Simulation summary

| compound | space group | functional | remark | energy of formation [eV/atom] | measured |
|---|---|---|---|---|---|
| ZrTa2NbB4 | Pmm2 | GGA-PBEsol | - | -0.83 | - |
| sillenite-type bismuth silicon oxide | - | SCAN | - | -1.33 | - |
| PdTeSe₃ | P-1 | r2SCAN+rVV10 | - | -0.14 | - |
| Au₃GaSb | P2₁/m | r²SCAN | - | -0.03 | - |
| La₈As₂Te₄SeS | C2/m | GGA-PBEsol | - | -1.75 | - |
| Zr2Zn3Ga | Pmm2 | GGA-PBEsol | - | -0.43 | - |
| Ni4N | Pm-3m | r²SCAN | - | 0.09 | - |
| RbHBrF | Cm | r2SCAN+rVV10 | - | -1.84 | - |
| L12 triiron aluminide | - | r²SCAN | - | -0.17 | Fe3Al (Fm-3m): formation enthalpy = -78 kJ/mol (assessed experimental data) |
| ZnGe₅As₂ | P-4m2 | HSE06 | - | -0.09 | - |
| In₂SiO₄F₂ | Pnma | r²SCAN | - | -2.54 | - |
| Rb₁₃Fe₁₇O₃₂ | I-4 | HSE06 | - | -1.72 | - |
| LaAu2Ge2 | I4/mmm | rVV10 | - | -0.56 | - |
| gadolinium aluminate perovskite | Pnma | rev-vdW-DF2 | - | -3.50 | formation enthalpy = -1785 kJ/mol (perovskite, 298 K) |
| CuAgGaAlO₄ | I-4 | vdW-DF | - | -1.66 | - |
| Cr₃Mn₃In₂ | P4/mmm | r²SCAN | - | 0.01 | - |
| In2SSe2 | Cc | BEEF-vdW | - | -0.55 | - |
| In4B2P5Sb | P3m1 | HSE06 | doubtful: it includes the strain energy of another functional's geometry | 0.14 | - |
| potassium metavanadate | Pbcm | revPBE | - | -2.28 | formation enthalpy = -1170 kJ/mol (orthorhombic) |
| La₃MgIr₈ | R3m | r²SCAN | - | -0.63 | - |
| Mg2HgZnSe4 | Pmm2 | PET-OMat-S (machine-learned potential) | - | -0.84 | - |
| Ba₂NpN₃ | Cmme | r²SCAN | - | -1.12 | - |
| HfNb₂S | P4/nmm | r²SCAN | - | -0.78 | - |
| Cr₇Ru | I4/mmm | MACE-MPA-0 (machine-learned potential) | - | 0.07 | - |